DFT results

According to DFT (r2SCAN), Zr6MoSb2 [P-62m] has a volume of 22.0 Å3/atom.

At the DFT (PBEsol) level, Ba3SnO [Imma] shows a volume of 31.3 Å3/atom. In experiments on Ba3SnO (Pm-3m), the volume is 32.34 Å³/atom (diffraction).

At the DFT (r2SCAN) level, ULi₇Se₆ [No. 146] shows a volume of 21.4 Å3/atom.

At the DFT (r2SCAN) level, In₂CdNa [No. 63] shows a volume of 25.6 Å3/atom.

According to HISS, Bi₂CuRuO₆ [No. 146] (under an applied pressure of 2 GPa) (remark: not the ground state) has a volume of 13.0 Å3/atom.

According to DFT (r2SCAN), BaSiP₂ [No. 15] has a volume of 24.8 Å3/atom.

According to PET-OMat-S (machine-learned potential), AlBAs₂ [No. 31] has a volume of 18.4 Å3/atom.

According to mBEEF, NiNbSi [No. 189] has a volume of 13.2 Å3/atom.

According to DFT (r2SCAN), Rh₆MnW [No. 123] has a volume of 13.9 Å3/atom.

At the ωB97X level, GeO₂ (germanium(IV) oxide) [No. 33] (+1% axial strain in the [100] direction) shows a volume of 16.0 Å3/atom. In the lab, unstrained GeO2 (P42/mnm) shows a volume of 9.20 Å³/atom (diffraction).

According to DFT (r2SCAN), NpLi₈S₆ [No. 148] has a volume of 17.3 Å3/atom.

At the DFT (r2SCAN) level, Rb5AgO2S [P4/mmm] shows a volume of 31.8 Å3/atom.